Computed values

Calculations on holes in Dy2O3 [Ia-3] with HSE06 yield a S at carrier concentration 1e+18 cm⁻³ and T = 900 K of 844 μV/K, a S at carrier concentration 1e+19 cm⁻³ and T = 900 K of 646 μV/K, a S at carrier concentration 1e+20 cm⁻³ and T = 900 K of 447 μV/K and a S at carrier concentration 1e+21 cm⁻³ and T = 900 K of 249 μV/K.
Calculations on AgSiBO4 [I-4] with r2SCAN (remark: signs depend on the cell's orientation) yield a NLO coefficient d14 of -0.61 pm/V and a NLO coefficient d31 of -0.27 pm/V.
Calculations on tetragonal Ba3 O5 V1 [I4/mcm] with r2SCAN+U (remark: the magnetic order is undecided) yield a maximum on-site magnetic moment of 0.71 μ_B, a μ$_{0M}$ of 0.00 T and an energetic preference for ferromagnetism over the lowest-lying alternative ordering of 0.0 meV per magnetic atom.
Calculations on monoclinic Ni2 O6 Te1 Tl2 [C2/m] with r2SCAN+U yield a number of electrons in occupied 6s states per Tl atom of 1.6, a thallium 6s band centre (filled states only, valence band top at zero) of -4.07 eV, a number of electrons in occupied 6p states per Tl atom of 0.8, a thallium 6p band centre (filled states only, valence band top at zero) of -4.01 eV, a number of electrons in occupied 3d states per Ni atom of 8.2 and a nickel 3d band centre (filled states only, valence band top at zero) of -2.80 eV.
With BEEF-vdW, we obtain for trigonal Ga1 Ge1 Sb1 Se1 [P3m1] a ΔH$_{f}$ of -0.24 eV per atom.
With r2SCAN, we obtain for beta-Li$_{3}$PO$_{4}$ a NLO coefficient d$_{powder}$ of 0.17 pm/V, a maximum SHG coefficient d for parallel pump and harmonic polarizations of 0.26 pm/V and a Miller coefficient of 0.057 pm/V.
With r2SCAN, we obtain for BaSn2O3 [Pnn2] a band gap pressure coefficient of -85.6 meV/GPa, a calculated bandgap volume deformation potential α$_{V}$ of 3.55 eV, a calculated dE_g^dir/d ln V of 3.86 eV and an inverse volume compressibility of 41.4 GPa.
With rev-vdW-DF2, we obtain for Mn$_{2}$AlB$_{2}$ MAB phase [Cmmm] a maximum on-site magnetic moment of 0.65 μ_B, a μ$_{0M}$ of 0.00 T, a magnitude of the spin polarization at the Fermi level of 0.00 % and an energetic preference for ferromagnetism over the lowest-lying alternative ordering of -18 meV per magnetic atom. Experimentally, Mn2AlB2 (Cmmm) has an ordered moment of 0.71 μB (for Mn, 1.6 K, neutron powder diffraction).
Calculations on Li2Nb2SeS3 [P3m1] (at 300 K) with r2SCAN yield a median mean free path of heat-carrying phonons of 25 nm, a median speed of heat-carrying phonons of 3.0 km s⁻¹ and a median heat-carrier lifetime of 10 ps.
With rVV10, we obtain for Pb2H6Zn [P21/c] a lowest optical-branch frequency at the BZ center (negative for an imaginary mode) of -75.13 cm^-1.
With r2SCAN, we obtain for monoclinic Ti5 Zn2 [C2/m] a d ln M/d ln V of 5.17.
Calculations on hexagonal niobium nitride (10$\bar{1}$1) deposited on Co$_{2}$MnSi(110) with r2SCAN+rVV10 yield a work of separation of 3.87 J m⁻², a minimum distance across the interface d$_{min}$ of 2.54 angstrom and a work function difference (film minus the substrate) of -1.02 eV.